Computed values

[r2SCAN] ordered In0.25Ga0.25Al0.5N (P3m1): calculated bandgap = 1.53 eV
[r²SCAN+rVV10] Sc2AgGa3 (P3m1): calculated bandgap = 0.00 eV
[HSE06] N-Nb2O5, -2% (001) biaxial strain: calculated bandgap = 3.34 eV [experiment: unstrained Nb2O5 (amorphous): band gap 3.4 eV]
[HSE06] BaY2ZnO5 (Pnma): calculated bandgap = 4.75 eV
[HSE06] La4Bi2N2Se (C2/m): calculated bandgap = 0.00 eV
[HSE06+D3(BJ)] C10H11NTe (P-1), P = 2 GPa: calculated bandgap = 3.52 eV
[r2SCAN] SrTi3Ag5 (P21/m): calculated bandgap = 0.00 eV
[r2SCAN] ordered Mo0.5W0.5Ir3Ge4 (R3), P = 4 GPa: calculated bandgap = 0.00 eV
[r2SCAN] NaCu2AsSe4 (I-42m): calculated bandgap = 0.45 eV
[r²SCAN+rVV10] La4SnTeSe2 (Imma): calculated bandgap = 0.00 eV
[MGGAC] Sc4Zr2Al2SiC (I4/mmm): calculated bandgap = 0.00 eV
[PBEsol] LuAu2Si2 (I4/mmm): calculated bandgap = 0.00 eV
[HSE06] NaH6TeO6F (R3): calculated bandgap = 6.01 eV
[HSE06] In7P2As2Sb3 (R3m), ε_[0001] = +2.4%, uniaxial: calculated bandgap = 0.00 eV
[HSE06] GaS (R3m): calculated bandgap = 2.34 eV [experiment: GaS (3-layer polytype, R3m): band gap 2.53 eV (nanostructure, optical)]
[optPBE-vdW] YVCu2Te4 (P2/m): calculated bandgap = 0.00 eV